DFT results

When RbCaCeBr6 (space group P-31c) is calculated with r2SCAN+U, the theoretical least direct gap is 2.14 eV.

We ran DFT (r2SCAN) on Ca3Pt2P4 (space group C2/m) (remark: metallic, and in good metals electrons carry most of the heat) and found that its bulk over shear modulus is 1.80, its longitudinal sound speed is 5.17 km/s, its transverse sound speed is 2.92 km/s, its mean sound speed is 3.25 km/s, its Debye temperature is 360 K and its minimum lattice thermal conductivity is 0.85 W/(m K).

When Ca3Th2HfP6 (space group C2/m) is calculated with DFT (r2SCAN), the energy above hull is 31 meV/atom, the cohesive energy is 5.28 eV/atom, the density is 5.43 g/cm³ and the formation energy with spin-orbit coupling is -1.543 eV/atom.

We ran hybrid DFT (HSE06) on BiF2Cl (space group Cmcm) and found that its volume is 17.7 Å³ per atom.

We ran DFT (r2SCAN) on ErPtSi (space group Pnma) and found that its density is 11.92 g/cm³, its energy above competing phases is 8 meV/atom and its states at Fermi level is 0.39 per eV per atom.

We ran G0W0 from r2SCAN (with r2SCAN's spin-orbit coupling added) on NaBiSe2 (space group R-3m) and found that its theoretical least direct gap by G0W0 with spin-orbit coupling is 1.40 eV and its theoretical excess of the least direct gap over the band gap by G0W0 with spin-orbit coupling is 0.14 eV.

We ran DFT (LDA) on neutral Va_{Ga} (site 1 of 3) in a sheet of ordered In0.25Ga0.75Se (32 atoms/cell) (remark: doubtful) and found that its work function is 5.75 eV.

We ran vdW-DF-C09 on L12 Pt3Ni (space group Pm-3m) (+4.5% shear strain between [110] and [001]) and found that its theoretical band gap is 0.00 eV.

We ran PET-OMat-S (machine-learned potential) on Co2N (space group Pnnm) (+1.8% shear strain between [010] and [100]) and found that its lowest optical phonon at the zone centre (negative if imaginary) is 110.5 cm⁻¹.

When CrRh5Zn2 (space group I4/mmm) is calculated with DFT (r2SCAN), the mean spins with what they induce (Cr) is 1.83 μB.

When TbPt4In (111) (space group F-43m) (terminated by In over Pt) is calculated with DFT (r2SCAN), the work function is 4.48 eV.

When Zr2FeP2 (space group C2/m) is calculated with DFT (r2SCAN), the states at the Fermi level per eV per atom of its element (Zr 4d) is 0.23, the states at the Fermi level per eV per atom of its element (Fe 3d) is 0.37 and the states at the Fermi level per eV per atom of its element (P 3p) is 0.056.

When RbCuMnTe2 (space group I-4m2) is calculated with r2SCAN+rVV10 shifted to the HSE06 gap, the refractive index at 589 nm (across c) is 2.85 and the refractive index at 589 nm (along c) is 2.66.

We ran r2SCAN+rVV10 on LaYIn2Se4 (space group P2/m) and found that its rms displacement along one axis at 0 K (La) is 0.038 Å, its rms displacement along one axis at 0 K (Y) is 0.041 Å, its rms displacement along one axis at 0 K (In) is 0.057 Å and its rms displacement along one axis at 0 K (Se) is 0.046 Å.

When MnVCo6In4 (space group C2/m) is calculated with SevenNet-0 (machine-learned potential), the bulk modulus is 128 GPa.

When Hf4CNS2 (space group P-3m1) is calculated with DFT (r2SCAN), the field gradient Vzz (S) is 3.76 ×10²¹ V/m², the field gradient's asymmetry (S) is 0.00, the quadrupole coupling size (S) is 6.30 MHz and the highest NQR line (S) is 3.15 MHz.

When PbSn2Se3 (space group P-3m1) is calculated with DFT (PBEsol) (remark: without LO-TO splitting), the highest zone-center phonon frequency is 157 cm⁻¹.

We ran DFT (r2SCAN) on Fe2RhO6 (space group P4_2/mnm) and found that its mean spins with what they induce (Fe) is 3.49 μB.

We ran r2SCAN+rVV10 on Cd12Zn3PdTe16 (space group I-42m) and found that its density is 5.87 g/cm³, its energy above competing phases is 57 meV/atom and its cohesive energy is 2.50 eV/atom.

When Zr2Ru3PdSi3 (space group Amm2) is calculated with DFT (PBEsol), the elastic Debye temperature is 413.4 K.

When LaYTa2O8 (space group C2) is calculated with DFT (r2SCAN), the hole mass (harmonic mean over directions) is 1.986 m_e.

When AmOCl (americium oxychloride) (space group P4/nmm) is calculated with DFT (r2SCAN), the sizes of spin moments (with spin-orbit coupling, Am) is 5.26 μB and the net spin moment (with spin-orbit coupling) is 5.84 μB per formula unit.

We ran hybrid DFT (HSE06) on VTeSe4 (space group C2/m) and found that its theoretical band gap is 0.00 eV.

We ran GFN1-xTB (tight binding) on Bi3SbSeTe5 (space group R3m) (pressurized to 2 GPa) and found that its volume is 28.3 Å³ per atom.

When F on O's site in M'-YTaO4 (space group P2/c) (site 4g at 0.25 0.08 0.6) is calculated with r2SCAN with HSE06 band edges (remark: further charges may be stable), the transition level above valence band (+1/0) is 4.45 eV and the transition level below conduction band (+1/0) is 1.22 eV.

When La3GaSi2 (space group Pnma) is calculated with DFT (r2SCAN), the formation energy is -0.73 eV per atom.

We ran DFT (r2SCAN) on Ca3Hf2ZrAs6 (space group C2/m) and found that its resistivity times mean free path along worst axis is 88.3 ×10⁻¹⁶ Ω m².

When Zr2Be2SiB (space group P-62m) is calculated with DFT (r2SCAN), the density is 5.04 g/cm³, the cohesive energy is 5.67 eV/atom and the states at Fermi level is 0.29 per eV per atom.

Measurements on SrO (Fm-3m) find a volume of 17.01 Å³/atom (diffraction). When rock-salt strontium oxide (space group Fm-3m) is calculated with SevenNet-0 (machine-learned potential), the volume is 17.7 Å³ per atom.

We ran DFT (r2SCAN) on Ca3BiBrCl2 (space group P4/mmm) and found that its mean electron effective mass is 0.42 electron masses.

We ran DFT (r2SCAN) on ordered Cs0.5Rb0.5O (space group C222_1) and found that its mean distance from Rb to its 6 nearest neighbours is 2.907 Å.

When TaNi6Si4 (space group P-6m2) is calculated with PET-OMat-S (machine-learned potential), the lowest optical phonon at the zone centre (negative if imaginary) is 105.2 cm⁻¹.